{"formula": "SbSnTe2", "sg": "R-3m, No. 166", "xc": "r2SCAN meta-GGA", "net magnetic moment μ [μ_B/atom]": 0.00}
{"formula": "delafossite CuAlO2", "sg": "R-3m", "case": "+0.5% biaxial strain in the (0001) plane", "xc": "DFT (PBEsol)", "unit-cell parameter a [angstrom]": 2.865, "c [angstrom]": 16.90, "volumetric mass density [g/cc]": 5.082, "mean nearest-neighbour (NN) spacing [angstrom]": 1.869, "min. Cu–1NN distance [angstrom]": 1.854, "longest Cu–X distance (X = first-shell neighbor) [angstrom]": 1.854, "observed": "unstrained CuAlO2 (delafossite, R-3m): a = 2.854, c = 16.926 Å (single crystal, hexagonal setting, single-crystal X-ray diffraction), density = 5.06 g/cm³"}
{"formula": "Ra2SbBr", "sg": "R-3m", "xc": "HSEsol", "computed smallest valence-to-conduction band separation at the same k-point [eV]": 1.60, "volumetric mass density [g/cc]": 6.06, "formation energy with respect to competing phases [meV/atom]": 11}
{"formula": "L12 GeNi3", "case": "external pressure of 12 GPa", "xc": "SevenNet-0 (machine-learned potential)", "volume per atom [A^3/atom]": 10.7}
{"formula": "F11SmZr2", "sg": "Ibam, No. 72", "xc": "r2SCAN meta-GGA", "remark": "without LO-TO splitting", "top zone-centre optical mode [cm-1]": 654}
{"formula": "AsGe", "sg": "P63/mmc, No. 194", "xc": "r2SCAN+rVV10", "volumetric mass density [g/cc]": 5.17, "cohesion energy [eV/atom]": 3.60, "total density of states (TDOS) at EF [per eV per atom]": 0.05, "observed": "AsGe (tetragonal high-pressure phase (distorted NaCl), quenched, I4mm): density = 6.1 g/cm³ (X-ray density)"}
{"formula": "F4O3V2", "sg": "Ima2, No. 46", "xc": "r2SCAN+U", "volumetric mass density [g/cc]": 3.07, "formation energy with respect to competing phases [meV/atom]": 6}
{"formula": "ClISn", "sg": "Pnma, No. 62", "xc": "HSE06 hybrid DFT", "computed band-gap energy [eV]": 3.05}
{"formula": "Bi2S2Se", "sg": "P3m1, No. 156", "xc": "HSE06 hybrid DFT", "computed smallest valence-to-conduction band separation at the same k-point [eV]": 1.21}
{"formula": "Bi2O3", "sg": "Fd-3m, No. 227", "xc": "HSE06 hybrid DFT", "computed smallest valence-to-conduction band separation at the same k-point [eV]": 4.11, "observed": "Bi2O3 (β, tetragonal, P-421c): band gap = 2.58 eV"}
{"formula": "STeZn2", "sg": "R3m, No. 160", "xc": "DFT (PBE)", "volume per atom [A^3/atom]": 24.8}
{"formula": "MgO3Ti", "sg": "P4mm, No. 99", "xc": "DFT (PBEsol)", "static dielectric constant κ": 14.4, "observed": "MgO3Ti (R-3): static permittivity = 17.3 (ceramic, microwave, near 10 GHz; sintered at 1350 C from mechanically activated powder)"}
{"formula": "IrOs2Re2(001) surface", "sg": "Cmcm, No. 63", "xc": "PET-MAD, on a structure that it relaxed and DFT didn't", "H adsorption energy from a machine-learned potential (structure relaxed with the same potential) [eV]": -0.71, "N adsorption energy from a machine-learned potential (structure relaxed with the same potential) [eV]": -1.23, "difference in adsorption energies Ead(H) − Ead(N) predicted by an ML potential on its own relaxed structures [eV]": 0.52}
{"formula": "NbP", "sg": "I41md, No. 109", "xc": "DFT (PBEsol)", "unit-cell parameter a [angstrom]": 3.319, "c [angstrom]": 11.29, "volumetric mass density [g/cc]": 6.620, "mean nearest-neighbour (NN) spacing [angstrom]": 2.518, "min. P–1NN distance [angstrom]": 2.518, "longest P–X distance (X = first-shell neighbor) [angstrom]": 2.523, "observed": "a = 3.325, c = 11.38 Å (NbP type, room-temperature phase), density = 6.5 g/cm³ (tetragonal, 298 K)"}
{"formula": "δ-TiH2", "sg": "Fm-3m", "xc": "WC", "DOS near EF (about ±0.2 eV) [states/eV per atom]": 0.567, "average Fermi velocity [10⁵ m/s]": 1.930}
{"formula": "CsCl-type TlI", "sg": "Pm-3m", "xc": "DFT (PBE)", "volumetric mass density [g/cc]": 6.99, "cohesion energy [eV/atom]": 2.29, "observed": "density = 7.45 g/cm³ (cubic, calculated from unit cell), cohesive energy = 98.9 kcal/mol (CsCl type)"}
{"formula": "K2NiF4-type Ba2O4Sn", "xc": "HSE06@PBE", "computed Eg^dir [eV]": 4.769}
{"formula": "Li2Mg3As3", "sg": "I-4m2", "xc": "r2SCAN meta-GGA", "intrinsic resistivity at 300 K [uOhm cm]": 94.2}
{"formula": "Al2C2HfTa3", "sg": "P3m1, No. 156", "xc": "DFT (PBEsol)", "volumetric mass density [g/cc]": 11.39, "mean nearest-neighbour (NN) spacing [angstrom]": 2.346, "unit-cell parameter a [angstrom]": 3.099, "c [angstrom]": 14.01, "mean bond length between the Ta site and its 3 nearest neighbours [angstrom]": 2.172}
{"formula": "Al2Ba", "sg": "P4/nmm, No. 129", "xc": "r2SCAN meta-GGA", "volumetric mass density [g/cc]": 3.61, "formation energy with respect to competing phases [meV/atom]": 6, "cohesion energy [eV/atom]": 3.36, "total density of states (TDOS) at EF [per eV per atom]": 0.24}
{"formula": "GeN2Zn", "sg": "R-3m, No. 166", "xc": "PET-MAD-S 1.6+D3(BJ) (machine-learned potential)", "remark": "doubtful", "isotropic average of the lattice thermal conductivity tensor at 300 K [W/(m K)]": 7.092, "κph(300 K) perpendicular to the c axis [W/(m K)]": 7.919, "c-axis phonon thermal conductivity κph at T = 300 K [W/(m K)]": 5.440, "average lattice thermal conductivity of the isotopically pure crystal at 300 K [W/(m K)]": 7.210}
{"formula": "gamma-AlTi", "sg": "P4/mmm, No. 123", "case": "external pressure of 2 GPa", "xc": "DFT-LDA", "minimum optical phonon frequency ω_min at the Γ point (imaginary modes negative) [cm-1]": 280.2}
{"formula": "PtInGa", "sg": "P4/nmm", "xc": "r2SCAN meta-GGA", "volume per atom [A^3/atom]": 19.6}
{"formula": "SSeW", "sg": "P-3m1, No. 164", "case": "two-dimensional crystal, 2 monolayers", "xc": "PBE+D3(BJ)", "energy of cleavage [J/m²]": 0.62}